thortveitite-type In$_2$Si$_2$O$_7$
functional: PBEsol
atomic volume: 12.1 Å³/atom
expt.: volume = 11.89 Å³/atom (300 K, diffraction)

FeAs$_2$ in Pnnm, #58, uniaxial strain ∥ [100]: +3%
functional: GW (G0W0@PBEsol)
theoretical bandgap: 0.36 eV
expt.: unstrained FeAs2 (Pnnm): band gap = 0.22 eV

α-Mg
functional: PBE
electronic DOS in a window of about ±0.2 eV centered on the Fermi energy: 0.406 states/eV per atom
mean Fermi speed: 9.223 10⁵ m/s

Na$_3$U$_2$Sb$_3$ in P6$_3$/mcm, #193
functional: PBE
heat of formation: -0.27 eV atom⁻¹